When ZnBaAsH [No. 129] is calculated with HSE06, the elastic constant C13 is 28.66 GPa, the elastic constant C33 is 55.24 GPa, the elastic constant C44 is 31.80 GPa, the Poisson's ratio (Hill average) is 0.235, the longitudinal speed of sound in a polycrystal is 3.899 km/s and the transverse speed of sound in a polycrystal is 2.294 km/s. We ran G0W0 with spin-orbit coupling on TaMgLiO₄ [No. 91] and found that its calculated band gap is 7.08 eV. When Li₃Fr₂I₂Br₃ [No. 12] is calculated with r2SCAN+D3(BJ)-ATM, the hole mass (harmonic mean over directions) is 1.176 m_e. We ran HSE06 on LiBa2OsO6 [Fm-3m] and found that its calculated least direct gap is 1.13 eV. When CuK₂Cl₃F [No. 38] is calculated with r2SCAN+rVV10 shifted to the HSE06 gap, the refractive index at 589 nm (along a) is 1.55, the refractive index at 589 nm (along b) is 1.76 and the refractive index at 589 nm (along c) is 1.72. Measurements on MgF2 (P42/mnm) find a C33 of 201 GPa (single crystal), a C44 of 56.5 GPa (single crystal) and a C66 of 95.7 GPa (298 K, ultrasonic pulse superposition). When rutile MgF2 [P42/mnm] is calculated with HSE06+D3, the elastic constant C33 is 212 GPa, the elastic constant C44 is 57.3 GPa and the elastic constant C66 is 104 GPa. When Sc₆YSe₈ [No. 225] is calculated with r2SCAN (remark: metallic, and in good metals electrons carry most of the heat), the bulk over shear modulus is 1.52, the longitudinal sound speed is 5.31 km/s, the transverse sound speed is 3.14 km/s, the mean sound speed is 3.48 km/s, the Debye temperature is 371 K and the minimum lattice thermal conductivity is 0.83 W/(m K). We ran r2SCAN+rVV10 on MgW2O6 [P42/mnm] and found that its density is 8.35 g/cm³ and its cohesive energy is 6.43 eV/atom. We ran r2SCAN+rVV10 with HSE06 band edges on the cubic AlAs(100)/tetragonal MgF₂(100) heterojunction and found that its valence offset (film less substrate) is 6.18 eV and its conduction offset (film less substrate) is -1.47 eV. We ran G0W0 from r2SCAN on In₃CaF₈ [No. 221] and found that its narrowing of the bands at the Fermi level by G0W0 from r2SCAN is 4 %, its occupied bandwidth by G0W0 from r2SCAN is 2.79 eV and its quasiparticle weight Z at the Fermi level by G0W0 from r2SCAN is 0.54. When La3Mn2Sb3O14 [R-3m] is calculated with r2SCAN+U (remark: has imaginary modes; without LO-TO splitting), the highest zone-center phonon frequency is 741 cm⁻¹. We ran r2SCAN on ZrCu₂BaS₄ [No. 23] and found that its shear modulus is 11.8 GPa, its Young's modulus is 31.8 GPa, its Poisson ratio is 0.34, its density is 4.16 g/cm³, its hydrostatic bulk modulus is 32.2 GPa and its universal anisotropy index is 3.6. We ran r2SCAN on BP [No. 166] and found that its mean Bader charge (B) is 0.67 e and its mean Bader charge (P) is -0.67 e. We ran r2SCAN+U on BaNi2F6 [P4/m] and found that its calculated least direct gap is 4.89 eV. We ran r2SCAN on a neutral missing oxygen atom in W₂CuErO₈ [No. 13] (oxygen-rich environment) and found that its formation energy is 4.79 eV. We ran r2SCAN on AgPt₂W [No. 123] and found that its mean Bader charge (W) is 1.10 e, its mean Bader charge (Pt) is -0.62 e and its mean Bader charge (Ag) is 0.14 e. When IrMnTiSi [No. 216] is calculated with r2SCAN shifted to the HSE06 gap, the direct absorption at 589 nm is 0.027 per μm and the efficiency of an ideal solar cell 0.5 μm thick by direct absorption is 8.4 %. We ran r2SCAN on BiSrSbO₆ [No. 163] (calculated at 600 K) and found that its frequency below which heat is carried (50%) is 57 cm-1 and its frequency below which heat is carried (90%) is 146 cm-1. When SrMgPdCu [R3m] is calculated with r2SCAN, the width of hyperbolic range is 0.00 eV and the mean interband ε2 from 800 to 2500 nm is 32. We ran HSE06 on IrCuMo₄WTa [No. 25] and found that its volume is 15.2 Å³ per atom. When Pd₉Nb₂Mg [No. 123] is calculated with r2SCAN (remark: metallic, and in good metals electrons carry most of the heat), the bulk over shear modulus is 2.17, the longitudinal sound speed is 5.29 km/s, the transverse sound speed is 2.83 km/s, the mean sound speed is 3.16 km/s, the Debye temperature is 379 K and the minimum lattice thermal conductivity is 0.99 W/(m K). We ran r2SCAN on AuCu₂Ca₆ [No. 71] and found that its resistivity times mean free path along worst axis is 27.4 ×10⁻¹⁶ Ω m². When a sheet of Sb2SSe2 (two layers, turned 180°, Se over Se) is calculated with rev-vdW-DF2, the electron affinity is 5.09 eV. When LuLiC [No. 216] is calculated with TASK, the hole mass (harmonic mean over directions) is 1.011 m_e.